Within r²SCAN, the scandium rhodium phosphide Sc2Rh5P2 (space group P4/mmm) is found to have a cell volume per atom of 14.9 Å³ per atom.

the titanium niobium sulfide TiNbS (space group P4/nmm) was studied in rev-vdW-DF2, where its cell volume per atom equals 16.4 Å³ per atom.

ordered HgS0.25Se0.75 (space group P-4m2) was studied in Stillinger-Weber (force field), where its cell volume per atom equals 27.4 Å³ per atom.

Within r²SCAN, Sc3H2S2 (space group R-3m) is found to have a cell volume per atom of 14.0 Å³ per atom.

Within r2SCAN+U, the radium lutetium manganese oxide Ra4LuMn3O12 (space group R-3m) is found to have a cell volume per atom of 14.2 Å³ per atom.

Within MACE-MPA-0 (machine-learned potential), the strontium hafnium zirconium oxide Sr2HfZr2O8 (space group C2/m) is found to have a cell volume per atom of 15.7 Å³ per atom.

Within PET-OMat-S (machine-learned potential), the Ba-Eu-Ir-Zn compound BaEuIrZn6 (space group P3m1) (remark: doubtful: it relaxed to a cell whose proportions differ from the given one's by over 8%) is found to have a cell volume per atom of 21.1 Å³ per atom.

Within r²SCAN, Cs2Pt(CO3)2 (space group C2/m) is found to have a cell volume per atom of 17.8 Å³ per atom.

Within r²SCAN, Lu2O3 (space group Pbcn) is found to have a cell volume per atom of 13.1 Å³ per atom. Experiment gives Lu2O3 (I213) a volume of 13.94 Å³/atom (diffraction).

the thallium bismuth titanium selenide Tl3Bi3TiSe8 (space group R-3m) was studied in r2SCAN+rVV10, where its cell volume per atom equals 29.8 Å³ per atom.

the strontium niobium oxide Sr14Nb6O29 (space group P1) was studied in r²SCAN, where its cell volume per atom equals 15.7 Å³ per atom.

the calcium gold cadmium germanide CaAuCdGe2 (space group I-4m2) was studied in GGA-PBEsol, where its cell volume per atom equals 20.8 Å³ per atom.

Within vdW-DF-C09, Sc4P3S (space group Cmmm) ((100) biaxial strain, ε = -1.6%) is found to have a cell volume per atom of 17.6 Å³ per atom.

the thorium germanide ThGe2 (space group Cmcm) was studied in r²SCAN, where its cell volume per atom equals 23.6 Å³ per atom.

the copper cobalt indium selenide CuCoIn2Se5 (space group P1) was studied in r2SCAN+rVV10, where its cell volume per atom equals 23.1 Å³ per atom.

Within r²SCAN, the cesium platinum carbide Cs2PtC2 (space group P-3m1) is found to have a cell volume per atom of 29.8 Å³ per atom. Experimentally, Cs2PtC2 (P-3m1) has a volume of 28.71 Å³/atom (diffraction).

Within HSE, La4BiO4I (space group P4/mmm) is found to have a cell volume per atom of 23.5 Å³ per atom.

Within r²SCAN, WS2 (space group Pnma) is found to have a cell volume per atom of 19.4 Å³ per atom. As measured, WS2 (R3m) has a volume of 17.74 Å³/atom (diffraction).

the tantalum titanium selenide TaTi2Se6 (space group C2/m) ((001) biaxial strain, ε = -2.4%) was studied in r2SCAN+D3(BJ), where its cell volume per atom equals 22.0 Å³ per atom.

TaMn2SiC2 (space group P63/mmc) was studied in r²SCAN, where its cell volume per atom equals 11.2 Å³ per atom.

Within HISS, Ta2O5 (space group Cmmm) is found to have a cell volume per atom of 13.6 Å³ per atom. Experimentally, Ta2O5 (Pmmm) has a volume of 12.73 Å³/atom (diffraction).

the titanium tantalum nitride TiTa3N6 (space group Cmcm) was studied in r²SCAN, where its cell volume per atom equals 11.9 Å³ per atom.

the Ru-Rh-Al compound RuRh2Al3 (space group P4/mmm) was studied in MS1, where its cell volume per atom equals 13.2 Å³ per atom.

zircon-type TmPO4 was studied in r2SCAN+D4, where its cell volume per atom equals 11.4 Å³ per atom. As measured, it has a volume of 11.62 Å³/atom (diffraction).

Within MACE-MPA-0 (machine-learned potential), MgCu2SiSeTe3 (space group Cm) is found to have a cell volume per atom of 27.0 Å³ per atom.

half-Heusler MgCuBi (space group F-43m) was studied in r²SCAN, where its cell volume per atom equals 21.4 Å³ per atom.

GeH3Cl (space group Cmc21) was studied in r2SCAN+D3(BJ), where its cell volume per atom equals 15.9 Å³ per atom.

Within r²SCAN, the nickel manganese nitride NiMn5N5 (space group P4/nmm) is found to have a cell volume per atom of 9.4 Å³ per atom.

HgGa4P4Se (space group R3m) was studied in HSE06+D3, where its cell volume per atom equals 21.1 Å³ per atom.

Within r²SCAN, the Pr-Au-Sn compound PrAuSn (space group P63/mmc) is found to have a cell volume per atom of 26.0 Å³ per atom.

the strontium tantalum oxide Sr2Ta2O7 (space group Cmcm) (5 GPa) was studied in SevenNet-0+D3(BJ) (machine-learned potential), where its cell volume per atom equals 13.6 Å³ per atom. In the lab, Sr2Ta2O7 (Cmc21) at ambient pressure shows a volume of 13.84 Å³/atom (diffraction).

Within r²SCAN, the Mo-Fe-Ir-Pb compound MoFeIrPb (space group R3m) (remark: doubtful) is found to have a cell volume per atom of 16.2 Å³ per atom.